{"compound": "BAs (110)/CsH (100) junction", "method": "r²SCAN+rVV10 with HSE06 band edges", "valence band offset (BAs relative to CsH) [eV]": -0.762, "conduction band offset (BAs relative to CsH) [eV]": -2.23}
{"compound": "CaKSbBr2Cl4", "space_group": "C2", "method": "HSE06 hybrid DFT", "formation energy per atom [eV per atom]": -1.67}
{"compound": "VRu2Ir", "space_group": "Imm2", "method": "r2SCAN meta-GGA", "size of the spin moment per vanadium atom with spin-orbit interaction included [μB]": 0.26, "net spin moment with SOC [μB per formula unit]": 0.22}
{"compound": "SnGa2Y", "space_group": "P4/mmm", "method": "r2SCAN meta-GGA", "formation energy per atom [eV per atom]": -0.48}
{"compound": "Ga2In3As4Sb", "space_group": "R3m", "method": "HSE06 hybrid DFT", "calculated E_gap [eV]": 0.00}
{"compound": "ZnBaOTe", "space_group": "P63mc", "method": "r²SCAN and r²SCAN+rVV10", "wavenumber of the highest-lying longitudinal polar phonon [cm⁻¹]": 578}
{"compound": "HfZnGa", "space_group": "Imma", "method": "r2SCAN meta-GGA", "NN Zn–Zn separation [angstrom]": 2.55, "nearest-neighbour Zn–Ga distance [angstrom]": 2.58, "nearest-neighbour Hf–Ga distance [angstrom]": 3.01}
{"compound": "Pd3Te2", "system": "(010) film, about 11 Å thick", "method": "DFT (PBEsol)", "unit-cell parameter a [angstrom]": 5.434, "lattice parameter b [angstrom]": 6.481, "mean nearest-neighbour distance [angstrom]": 2.628, "distance between the outermost atomic planes [angstrom]": 8.820}
{"compound": "WLaBa2O6", "space_group": "P21/c", "method": "r²SCAN+U shifted to the HSE06 gap", "static refractive index n(0)": 2.23, "high-frequency dielectric constant": 4.98, "refractive index n (λ = 589 nm)": 2.06, "long-wavelength refractive-index anisotropy": 0.045, "birefringence at 589 nm": 0.132, "optical absorption edge at 1 μm⁻¹ (direct transitions only) [eV]": 1.55}
{"compound": "Sr3Ag2Sc2O5S2", "space_group": "I4/mmm", "method": "r²SCAN shifted to the HSE06 gap", "static refractive index n(0)": 2.21, "high-frequency dielectric constant": 4.89, "refractive index n (λ = 589 nm)": 2.32, "long-wavelength refractive-index anisotropy": 0.046, "birefringence at 589 nm": 0.043, "optical absorption edge at 1 μm⁻¹ (direct transitions only) [eV]": 2.54}
{"compound": "RhCoCs2S4", "space_group": "Fddd", "method": "r²SCAN+rVV10", "Co quadrupolar coupling magnitude [MHz]": 59.3, "highest-frequency Co NQR line [MHz]": 12.7, "Rh-site V_zz [×10²¹ V/m²]": 0.124, "asymmetry parameter η of the Rh EFG tensor": 0.11, "S-site V_zz [×10²¹ V/m²]": 9.68, "asymmetry parameter η of the S EFG tensor": 0.93}
{"compound": "Ca5Ge3O11", "space_group": "P-1", "system": "Li on Ca's site, site 2i at 0.07 0.45 0.75", "method": "DD-RSH-CAM", "charge-state transition level (0/+) referenced to the VBM [eV]": 2.02, "charge-state transition level (0/+) under the CBM [eV]": 5.13, "charge-state transition level (-/0) referenced to the VBM [eV]": 2.52, "charge-state transition level (-/0) under the CBM [eV]": 4.63}
{"compound": "KAl(SO4)2", "space_group": "C2/m", "method": "r2SCAN meta-GGA", "volume per atom [Å^3/atom]": 13.0, "measured": "KAl(SO4)2 (P321): volume 12.72 Å³/atom (diffraction)"}
{"compound": "V (vanadium metal)", "space_group": "Pm-3n", "method": "r2SCAN meta-GGA", "shear modulus [GPa]": 40.1, "Young's modulus E [GPa]": 112, "ν": 0.40, "calculated density [g cm⁻³]": 6.26, "bulk modulus (K) [GPa]": 191, "universal elastic anisotropy index": 0.09, "measured": "V (A2, Im-3m): shear modulus 46.7 GPa; V (Im-3m): Poisson's ratio 0.36 (293 K); V (bcc, Im-3m): Young's modulus 130 GPa, density 5.96 g/cm³ (293 K); V (cubic, Im-3m): bulk modulus 155.6 GPa (single crystal, 300 K, from single-crystal elastic constants)"}
{"compound": "ZrSr2O4", "space_group": "Pbam", "system": "La_Sr, in the growth that favours it most", "method": "r²SCAN with HSE06 band edges", "remark": "further charges may be stable", "energy of defect formation with the Fermi level at the gap centre [eV]": -1.71}
{"compound": "SnBiCl5", "space_group": "P21/c", "method": "r²SCAN+rVV10", "formation energy per atom [eV per atom]": -1.21}
{"compound": "RuPtAl2", "space_group": "P4/mmm", "method": "r2SCAN meta-GGA", "lowest zone-center optical phonon frequency (negative if imaginary) [cm⁻¹]": 137.5}
{"compound": "BaTl2Sb", "space_group": "P4mm", "method": "r²SCAN+rVV10", "DOS at E_F with SOC [per eV per atom]": 0.35}
{"compound": "MnAgTe2", "space_group": "P21/m", "method": "r²SCAN+rVV10", "stiffness matrix element C46 [GPa]": -5.9}
{"compound": "SnLi2Se3", "space_group": "Cc", "method": "r²SCAN with spin–orbit coupling", "relaxation-time-normalized electrical conductivity of the undoped crystal at 900 K [×10¹⁸ per Ω m s]": 0.00019}
{"compound": "IrAgS2", "space_group": "P21/m", "system": "conduction electrons", "method": "HSE06 with spin–orbit coupling", "(S²σ/τ)_max at T = 300 K [×10¹⁰ W/(m K² s)]": 16, "(S²σ/τ)_max at T = 600 K [×10¹⁰ W/(m K² s)]": 43, "(S²σ/τ)_max at T = 900 K [×10¹⁰ W/(m K² s)]": 76}
{"compound": "KHgP3O9", "space_group": "P212121", "method": "r2SCAN meta-GGA", "K-site V_zz [×10²¹ V/m²]": 1.21, "asymmetry parameter η of the K EFG tensor": 0.99, "K quadrupolar coupling magnitude [MHz]": 1.77, "highest-frequency K NQR line [MHz]": 1.02}
{"compound": "Al5InCa4Sr", "space_group": "P-6m2", "method": "r2SCAN meta-GGA", "lightness in the CIE L*a*b* color space": 78, "a* coordinate in CIELAB color space": 0.00, "CIE b*": -1, "C* (CIELAB color)": 1}
{"compound": "RbYPuCl6", "space_group": "P-31c", "method": "r²SCAN+rVV10", "formation energy per atom [eV per atom]": -2.47}
{"compound": "KRb4CuO2Se", "space_group": "P4/mmm", "method": "HSE06 hybrid DFT", "formation energy per atom [eV per atom]": -1.08}
{"compound": "BeMn3Nb2", "space_group": "R-3m", "system": "(11-20)-oriented surface, no spin", "method": "DFT (PBEsol)", "surface energy per unit area [J/m2]": 3.13}
{"compound": "Al4CuPdY2", "space_group": "Amm2", "system": "(102)-oriented surface, terminated by a half layer of Y, with Y, Al and CuAl beneath", "method": "r2SCAN meta-GGA", "vacuum work function [eV]": 2.87}
{"compound": "ZrCr2Ba3O9", "space_group": "C2", "method": "r²SCAN+U", "calculated E_gap [eV]": 0.74}
{"compound": "stannite-type CZGeS", "system": "Va_S, in the growth that favours it most", "method": "r²SCAN with HSE06 band edges", "formation energy in the 0 charge state with the Fermi level at the valence band maximum [eV]": 1.75, "formation energy in the -1 charge state with the Fermi level at the valence band maximum [eV]": 3.78, "formation energy in the -2 charge state with the Fermi level at the valence band maximum [eV]": 5.14, "formation energy in the -3 charge state with the Fermi level at the valence band maximum [eV]": 7.24}
{"compound": "Pt3Pd4Cr2", "space_group": "C2/m", "method": "r2SCAN meta-GGA", "Cr-site V_zz [×10²¹ V/m²]": 0.43, "asymmetry parameter η of the Cr EFG tensor": 0.76, "Cr quadrupolar coupling magnitude [MHz]": 1.57, "highest-frequency Cr NQR line [MHz]": 0.855}
{"compound": "Mg3Mn4S8", "space_group": "C2/m", "method": "r2SCAN meta-GGA", "stiffness matrix element C44 [GPa]": 42.7, "stiffness matrix element C55 [GPa]": 43.9, "stiffness matrix element C66 [GPa]": 44.8, "stiffness matrix element C15 [GPa]": 0.4, "stiffness matrix element C25 [GPa]": -0.8, "stiffness matrix element C35 [GPa]": 0.8}
{"compound": "IrYLaO5", "space_group": "C2/m", "method": "r²SCAN+rVV10", "remark": "the magnetic order is undecided", "largest local moment [μB]": 0.43, "spontaneous magnetization [T]": 0.00, "abs(P(E_F)) [%]": 0.00, "energy advantage of parallel spin alignment over the best alternative arrangement [meV per magnetic atom]": -2}